{"compound": "Ca2SeI2", "space_group": "R-3m", "method": "r²SCAN+rVV10", "me* in the ab plane [m₀]": 0.53, "electron effective mass along the c axis [m₀]": 19}
{"compound": "La8Au2C", "space_group": "C2/m", "method": "r2SCAN meta-GGA", "elastic constant C46 [GPa]": -4.5}
{"compound": "MgHgSi2As4", "space_group": "I-4", "system": "electrons", "method": "HSE06 + SOC", "Seebeck coefficient (1e+18 cm⁻³ doping, 300 K) [μV/K]": -234, "Seebeck coefficient (1e+19 cm⁻³ doping, 300 K) [μV/K]": -103, "Seebeck coefficient (1e+20 cm⁻³ doping, 300 K) [μV/K]": -56}
{"compound": "beta′-LiNiPO4", "method": "r²SCAN+U", "modulus of rigidity [GPa]": 72.0, "modulus of elasticity in tension [GPa]": 183, "Poisson's ratio ν": 0.27, "mass density [g/cc]": 3.99, "bulk modulus [GPa]": 134, "elastic anisotropy index Aᵁ": 0.18, "expt.": "LiNiPO4 (Pnma): bulk modulus = 94 GPa (powder, synchrotron XRD in a diamond anvil cell to 39.7 GPa)"}
{"compound": "MgPd2In3", "space_group": "P6/mmm", "method": "HSE06 hybrid DFT", "frequency of the lowest Γ-point optical mode (negative values denote imaginary frequencies) [1/cm]": -55.55}
{"compound": "zircon-type LuVO4", "space_group": "I41/amd", "system": "antisite vanadium on the Lu sublattice", "method": "r²SCAN with HSE06 band edges", "(+/2+) defect level above the top of the valence band [eV]": 1.46, "(+/2+) defect level below the bottom of the conduction band [eV]": 3.02, "(0/+) defect level above the top of the valence band [eV]": 2.19, "(0/+) defect level below the bottom of the conduction band [eV]": 2.29, "(-/0) defect level above the top of the valence band [eV]": 3.85, "(-/0) defect level below the bottom of the conduction band [eV]": 0.63}
{"compound": "Hf5Al3", "space_group": "P63/mcm", "method": "r2SCAN meta-GGA", "bulk modulus B [GPa]": 117}
{"compound": "Ca3BiP", "space_group": "C2/c", "method": "r²SCAN+rVV10 shifted to the HSE06 gap", "refractive index nb at 589 nm": 3.82, "refractive index at 589 nm at 28° to the c axis": 3.83, "RI at 589 nm (vibration direction 47° from a)": 3.88}
{"compound": "TaVMo2B4", "space_group": "Cm", "method": "r2SCAN meta-GGA", "average volume per atom [Å3/atom]": 10.2}
{"compound": "Mg4ScNb3N8", "space_group": "R-3m", "method": "r2SCAN meta-GGA", "E_f [eV per atom]": -1.34}
{"compound": "Cs3SbS4·H2O", "space_group": "P21/c", "method": "r²SCAN+rVV10", "elastic constant C11 [GPa]": 35.4, "elastic constant C12 [GPa]": 10.8, "elastic constant C13 [GPa]": 10.2, "elastic constant C22 [GPa]": 24.8, "elastic constant C23 [GPa]": 12.9, "elastic constant C33 [GPa]": 25.0}
{"compound": "Y(BH4)3", "space_group": "Fm-3c", "system": "vacant H site (Va_H), in equilibrium with the competing phases the host would decompose into", "method": "r²SCAN with HSE06 band edges", "defect formation energy at mid-gap [eV]": 0.75}
{"compound": "P63mc AlN(11-20) on I-42d CuInSe2(101)", "method": "r²SCAN+rVV10 with HSE06 band edges", "valence band discontinuity ΔEv (positive if higher in AlN) [eV]": -1.39, "conduction band discontinuity ΔEc (positive if higher in AlN) [eV]": 3.51}
{"compound": "Sr2NdCu2GaO7", "space_group": "Ima2", "method": "r2SCAN meta-GGA", "bulk/shear modulus ratio": 2.03, "longitudinal speed of sound [km s⁻¹]": 5.88, "transverse sound velocity [km s⁻¹]": 3.21, "Debye-averaged speed of sound [km s⁻¹]": 3.58, "Debye temperature [K]": 450, "glass limit of κ_lat [W m⁻¹ K⁻¹]": 1.2}
{"compound": "ferroelectric SrBi2Ta2O9", "system": "partner: Ag(001), face: (1 0 0)", "method": "r2SCAN meta-GGA", "work of adhesion at the interface with Ag(001) calculated with the r2SCAN functional [J m⁻²]": 0.50}
{"compound": "Rb2PdH2", "space_group": "I4/mmm", "method": "PET-OMat-S (machine-learned potential)", "remark": "without LO-TO splitting", "ω_max(Γ) [1/cm]": 1601}